Crystal & Symmetry & Method & Remark & Result & observed \\
\hline
Cs2BrCl & P4/mmm & DFT (PBEsol) & - & static dielectric constant 9.0 & - \\
Rb3VF5 & P4/mmm & r²SCAN+U & - & formation energy -3.00 eV per atom & - \\
AgCuSn2 intermetallic & P-3m1 & revPBE & - & elastic constant C13 41.62 GPa; elastic constant C33 92.87 GPa; elastic constant C44 31.50 GPa; Poisson's ratio (Hill average) 0.337; longitudinal speed of sound in a polycrystal 3.401 km/s; transverse speed of sound in a polycrystal 1.686 km/s & - \\
Sc2Pt3In intermetallic & P-3m1 & r²SCAN, for the best-conducting or the mean polarisation & above a zero of ε1 at 2.56 eV that is too damped to count & energy of the lowest plasmon for the best-conducting or the mean polarisation 12.70 eV & - \\
lutetium copper tin sulfide (LuCuSnS3) & Cmcm & r2SCAN meta-GGA & - & volume 20.5 Å³ per atom & - \\
Ru3Cu intermetallic & P-6m2 & PET-OMAD-S (machine-learned potential) & - & lowest optical phonon at the zone centre (negative if imaginary) 111.0 cm⁻¹ & - \\
CuZn2GaS4 & I-42m & r²SCAN+rVV10 & - & volume 18.9 Å³ per atom & volume 19.03 Å³/atom (299 K, diffraction) \\
NaBiTi2O6 & Fm-3m & r2SCAN meta-GGA & - & volume 11.5 Å³ per atom & - \\